Q: What does PET-OMat-S (machine-learned potential) give for Hf2TiPd2Ni2Sb4 [Pm] (at 4 GPa)?
A: The volume per atom is 19 Å³ per atom.

Q: What does revPBE+D3 give for akimotoite (MgO$_{3}$Si)?
A: The volume per atom is 9 Å³ per atom.
Experimentally, it has a volume of 8.75 Å³/atom (diffraction).

Q: What does r2SCAN give for N$_{6}$Na$_{3}$NpU$_{2}$ [C2/m]?
A: The volume per atom is 15 Å³ per atom.

Task: estimate the r2SCANh result for La2Bi4O9 [C2].
Answer: volume per atom 17 Å³ per atom

Task: estimate the PBEsol result for Sn3PbCl8 [Cm].
Answer: volume per atom 28 Å³ per atom

Q: What does r2SCAN+rVV10 give for CoFrP [C2/m]?
A: The volume per atom is 31 Å³ per atom.

Q: What does r2SCAN give for MnNi3Ga [Cmmm]?
A: The volume per atom is 12 Å³ per atom.

Task: estimate the r2SCAN result for Cu$_{3}$PS$_{2}$Se$_{2}$ [Cmm2] (no spin).
Answer: volume per atom 23 Å³ per atom